formula, symmetry, functional, result, experiment
Rb2MoS3, "P-1, no. 2", HSE06, calculated smallest valence-to-conduction band separation at the same k-point 1.46 eV, -
MnTiN2, Pna21, HSE06, calculated smallest valence-to-conduction band separation at the same k-point 2.70 eV, -
Ba3Sc2UO9, "P-3m1, no. 164", HSE06, calculated smallest valence-to-conduction band separation at the same k-point 3.52 eV; calculated band gap including spin-orbit coupling 3.39 eV; calculated lowest direct bandgap including spin-orbit interaction 3.39 eV, -
VF3, R-3c, HSE06, calculated smallest valence-to-conduction band separation at the same k-point 2.88 eV, -
Li2HgGeO4, "I-42m, no. 121", HSE06, calculated smallest valence-to-conduction band separation at the same k-point 3.08 eV, -
Ba2MgH6, "P-3m1, no. 164", HSE06, calculated smallest valence-to-conduction band separation at the same k-point 3.98 eV; calculated band gap including spin-orbit coupling 3.89 eV; volumetric mass density 4.02 g/cm3; E_hull (compound itself excluded from the hull) -21 meV atom⁻¹, -
Cs3KNa2Bi2, "P3m1, no. 156", HSE06, calculated smallest valence-to-conduction band separation at the same k-point 0.54 eV; calculated band gap including spin-orbit coupling 0.00 eV, -
Cs3BSe3O12, "P2_1/c, no. 14", HSE06, calculated smallest valence-to-conduction band separation at the same k-point 5.53 eV; calculated band gap including spin-orbit coupling 5.53 eV, -
CrPoI, "F-43m, no. 216", HSE06, calculated smallest valence-to-conduction band separation at the same k-point 1.37 eV, -
CuCo2O4, "R3m, no. 160", HSE06, calculated smallest valence-to-conduction band separation at the same k-point 2.05 eV, "CuCo2O4 (spinel, Fd-3m): optical gap 1.38 eV (powder, direct transition, 32 nm crystallites, diffuse reflectance)"
Ba2PbF8, "Cm, no. 8", HSE06, calculated smallest valence-to-conduction band separation at the same k-point 4.39 eV; calculated band gap including spin-orbit coupling 4.40 eV; calculated lowest direct bandgap including spin-orbit interaction 4.40 eV, -
ZrCrRuAl, "F-43m, no. 216", HSE06, calculated smallest valence-to-conduction band separation at the same k-point 0.67 eV, -
CsAcPdO3, "C2/m, no. 12", HSE06, calculated smallest valence-to-conduction band separation at the same k-point 2.43 eV; calculated band gap including spin-orbit coupling 1.89 eV; calculated lowest direct bandgap including spin-orbit interaction 2.42 eV, -
SrCd2O3, "Cmcm, no. 63", r²SCAN, calculated smallest valence-to-conduction band separation at the same k-point 1.64 eV, -
chalcopyrite CdGeP2, "I-42d, no. 122", r2SCAN0, calculated smallest valence-to-conduction band separation at the same k-point 2.64 eV, band gap 1.72 eV
YInHfTe5, "P2_1/m, no. 11", r2SCAN+rVV10, calculated smallest valence-to-conduction band separation at the same k-point 0.41 eV, -
Al2SiS, "I-42d, no. 122", HSE06+D3, calculated smallest valence-to-conduction band separation at the same k-point 2.11 eV; volumetric mass density 2.27 g/cm3; E_hull (compound itself excluded from the hull) 137 meV atom⁻¹, -
C12H8ClN3OS, "P-1, no. 2", HSE06, calculated smallest valence-to-conduction band separation at the same k-point 3.72 eV; calculated band gap including spin-orbit coupling 3.67 eV, -
KH3F4, R-3c, HSE06, calculated smallest valence-to-conduction band separation at the same k-point 9.99 eV; calculated band gap including spin-orbit coupling 9.98 eV, -
KNbTeO6, "Ima2, no. 46", HSE06, calculated smallest valence-to-conduction band separation at the same k-point 4.43 eV; calculated band gap including spin-orbit coupling 4.16 eV; calculated lowest direct bandgap including spin-orbit interaction 4.43 eV, -
PbC4O4, "I4_1/amd, no. 141", HSE06, calculated smallest valence-to-conduction band separation at the same k-point 4.83 eV; calculated band gap including spin-orbit coupling 4.29 eV; calculated lowest direct bandgap including spin-orbit interaction 4.69 eV, -
Cs2ScInI6, Fm-3m, HSE06, calculated smallest valence-to-conduction band separation at the same k-point 2.55 eV; calculated band gap including spin-orbit coupling 2.49 eV; calculated lowest direct bandgap including spin-orbit interaction 2.49 eV, -
Lu3O4F, "C2/c, no. 15", HSE06, calculated smallest valence-to-conduction band separation at the same k-point 3.90 eV, -
Sr6N3Br2F, "P-3m1, no. 164", HSE06, calculated smallest valence-to-conduction band separation at the same k-point 2.84 eV; calculated band gap including spin-orbit coupling 2.68 eV, -